Calculated properties

Crystal & Space group & Theory & Volume [Å³/atom] & experiment \\
\hline
MoCo6Ga & P4/mmm & SevenNet-l3i5 (machine-learned potential) & 11.5 & - \\
hexagonal HfRhIn & P$\bar{6}$2m & DFT-r2SCAN & 18.4 & - \\
monoclinic AsS$_{2}$ & C2/m & r²SCAN+D3(BJ) & 21.4 & - \\
rhombohedral ordered Mg$_{0.2}$Zn$_{0.8}$O & R$\bar{3}$m & DFT (LDA) & 9.3 & - \\
rhombohedral PuMn$_{2}$ & R$\bar{3}$m & DFT-r2SCAN & 18.1 & PuMn2 (Fd-3m): volume = 16.14 Å³/atom (diffraction) \\
orthorhombic Co$_{2}$PdP & Cmcm & DFT-r2SCAN & 11.9 & - \\
orthorhombic IrPtSi$_{2}$ & Pmc2$_{1}$ & DFT-PBEsol & 14.5 & - \\
orthorhombic Mg$_{2}$ZnSe$_{2}$S & Cmc2$_{1}$ & DFT-r2SCAN & 23.9 & - \\